* NaBa4Bi3O12 [Im-3m], holes: r²SCAN with spin–orbit coupling (remark: The undoped crystal's own electrons and holes change the coefficient by 10 μV/K or more up to 10¹⁸ per cm³ at 900 K, and the second set's often at heavier doping and lower temperature too. Those values hang on the gap, and on giving electrons and holes the same relaxation time. r2SCAN usually makes a gap too narrow. HSE06 gives these bands a gap of 2.13 eV) maximum PF/τ at 300 K 25 ×10¹⁰ W/(m K² s), maximum PF/τ at 600 K 38 ×10¹⁰ W/(m K² s), maximum PF/τ at 900 K 39 ×10¹⁰ W/(m K² s)
* yttrium platinum antimonide (Y6PtSb2) [#189]: r²SCAN+rVV10 formation energy per atom -1.0 eV/atom
* tungsten manganese phosphide (WMnP2) [#194]: DFT (r2SCAN) formation energy per atom -0.5 eV/atom
* palladium platinum arsenide (Pd5PtAs) [#123]: DFT (r2SCAN) shear modulus G 55.8 GPa, Young's modulus 152 GPa, lateral contraction ratio ν 0.36, calculated density 12.2 g/cm3, bulk modulus 181 GPa, universal anisotropy factor AU 0.39
* BrI2La [#63], +3% equibiaxial strain in (010), other strain components zero: HSE06+D3 lowest optical phonon frequency at Γ (imaginary shown as negative) 41.81 cm-1
* Rh3PdGa4 [Pmmm]: DFT (r2SCAN) ωp 5.06 eV, Fermi-surface rms average of vF 4.74 ×10⁵ m/s, ρλ 11.7 ×10⁻¹⁶ Ω m², minimum plasma frequency 4.71 eV, maximum plasma frequency 5.44 eV, ρ × λ (best axis) 9.87 ×10⁻¹⁶ Ω m²
* iron molybdenum telluride (FeMoTe2) [#156]: r²SCAN+rVV10 shifted to the HSE06 gap computed optical absorption onset relative to Eg 0.55 eV, E_onset (direct absorption, α = 10/μm) 1.11 eV, absorption coefficient at 589 nm from direct transitions 34 per μm, theoretical maximum power conversion efficiency of a 0.5 μm thick solar cell from direct absorption 0.3 %
* Br2Cl6Pu [#15]: r²SCAN+rVV10 shifted to the HSE06 gap computed optical absorption onset relative to Eg 0.46 eV, E_onset (direct absorption, α = 10/μm) 3.93 eV, absorption coefficient at 589 nm from direct transitions 1.3 per μm, theoretical maximum power conversion efficiency of a 0.5 μm thick solar cell from direct absorption 19.6 %
* Co-Cu-Al compound Co4CuAl12 [#12]: DFT (r2SCAN) cobalt 3d density of states at the Fermi energy per eV per cobalt atom 0.44, copper 3d density of states at the Fermi energy per eV per copper atom 0.052, aluminum 3p density of states at the Fermi energy per eV per aluminum atom 0.13
* cesium silver protactinium selenide (CsAgPaSe3) [#63]: r²SCAN+rVV10 max. atomic-sphere spin moment ms 1.00 Bohr magnetons
* As2CuO4 [P4/ncc]: DFT-PBEsol (remark: not the ground state) B0 70 GPa
* tetragonal F2Zn: revPBE+D3 volume per atom 12 A^3/atom [measured: volume 11.56 Å³/atom (diffraction)]
* Hf-Zr-Ru compound HfZr2Ru3 [#123]: DFT (r2SCAN) lightness (L*) 76, CIELAB a* (+ red, − green) 2, color parameter b* 2, CIELAB chroma C* 3
* lanthanum yttrium oxide (La3YO) [#221], pressure: 0.5 GPa: hybrid DFT (HSE06) lowest optical phonon frequency at Γ (imaginary shown as negative) 94.96 cm-1
* Y-Zr-Bi compound Y3ZrBi5 [#193]: r²SCAN+rVV10 computed band gap 0.0 eV
* GaLiO6Si2 clinopyroxene [#15], Mg_Li center, growth conditions giving the lowest defect formation energy: r²SCAN with HSE06 band edges (remark: The perfect crystal gains by a distortion that a defect or a carrier set off in another calculation, so it is probably unstable at 0 K, and these numbers are for the undistorted form) defect formation energy at mid-gap -0.37 eV
* titanium carbide (Ti6C) [#162], (10-10) slab: DFT (r2SCAN) vacuum work function 3.3 eV
* Hf3N16Sc8ZnZr4 [#166]: DFT (r2SCAN) minimum plasma frequency over polarization directions 3.61 eV, Ep,mid/Ep,max of the three principal plasma energies 1, flat-surface absorptance averaged over the solar spectrum 42 %, visible light transmittance of a film 10 nm thick 88 %, LSPR quality factor −ε′/ε″ (λ = 633 nm) 1.41, R at 633 nm 59 %
* BeCdGe2P4 [#82], Li_Cd center: r²SCAN with HSE06 band edges ε(0/−) − Ev 0.04 eV, Ec − ε(0/−) 1.68 eV
* indium telluride (InTe) [#160]: r²SCAN and r²SCAN+rVV10 ordinary refractive index 2.962, refractive index nc (E ∥ c) 2.853
* tetragonal CsN3: DFT (r2SCAN) strongest infrared line wavenumber 2091 cm-1, intensity of the strongest IR band 2080 km/mol, total IR intensity 2263 km/mol, maximum polar-mode LO frequency ωLO 2143 cm-1
* La2NiRh4P3 [P-4m2]: DFT (r2SCAN) La 5d orbital occupancy per atom 2.2, band center ε_5d − EF of occupied La states -3.04 eV, La 4f orbital occupancy per atom 0.2, band center ε_4f − EF of occupied La states -2.27 eV, Ni 3d orbital occupancy per atom 8.8, band center ε_3d − EF of occupied Ni states -1.94 eV
* Ca6PtAg5 [Cmmm]: DFT (r2SCAN) DOS at EF 0.71 per eV per atom
* strontium aluminum oxide (Sr3Al2O6) [#139]: hybrid DFT (HSE06) computed band gap 3.6 eV [measured: Sr3Al2O6 (Pa-3): band gap 6.3 eV]
* Br2Cl4K2Ti [#139]: r²SCAN+rVV10 formation energy relative to the convex hull 5 meV atom⁻¹, cohesive energy per atom 3.65 eV/atom, calculated density 2.93 g/cm3
* Ca3PtAl3Ge2 [P-62m]: DFT (r2SCAN) imaginary part of the interband dielectric function at 0.5 eV 9.7, imaginary part of the interband dielectric function at 0.75 eV 7.3, imaginary part of the interband dielectric function at 1 eV 7.7, imaginary part of the interband dielectric function at 1.25 eV 16, imaginary part of the interband dielectric function at 1.5 eV 27, imaginary part of the interband dielectric function at 2 eV 19
* Y-Ag-Ga compound Y8Ag2Ga [#12]: DFT (r2SCAN) ωp 1.52 eV, Fermi-surface rms average of vF 2.06 ×10⁵ m/s, ρλ 46.8 ×10⁻¹⁶ Ω m², minimum plasma frequency 1.43 eV, maximum plasma frequency 1.64 eV, ρ × λ (best axis) 42.6 ×10⁻¹⁶ Ω m²
* Ba-Mg-In compound Ba5Mg4In [#123]: DFT (r2SCAN) barium 5d density of states at the Fermi energy per eV per barium atom 0.93, indium 5s density of states at the Fermi energy per eV per indium atom 0.036, indium 5p density of states at the Fermi energy per eV per indium atom 0.86
* lutetium cobalt boride (LuCo3B2) [#191]: DFT (r2SCAN) DOS at EF 0.35 per eV per atom
* Fe-Ni-Pt compound FeNi4Pt7 [#2]: DFT (r2SCAN) formation energy per atom -0.1 eV/atom
* erbium osmium germanide (Er4Os7Ge6) [#229]: DFT (r2SCAN) erbium 5d density of states at the Fermi energy per eV per erbium atom 0.33, osmium 5d density of states at the Fermi energy per eV per osmium atom 1.52, germanium 4s density of states at the Fermi energy per eV per germanium atom 0.018, germanium 4p density of states at the Fermi energy per eV per germanium atom 0.33
* Ti-Nb-Mo compound Ti2Nb5Mo [#139]: DFT (r2SCAN) principal EFG component Vzz at the Ti site 0.51 ×10²¹ V/m², asymmetry parameter η of the Ti EFG tensor 0.00, Ti quadrupolar coupling constant CQ (absolute value) 3.02 MHz, highest-frequency Ti NQR line 0.648 MHz, principal EFG component Vzz at the Mo site -1.23 ×10²¹ V/m², asymmetry parameter η of the Mo EFG tensor 0.00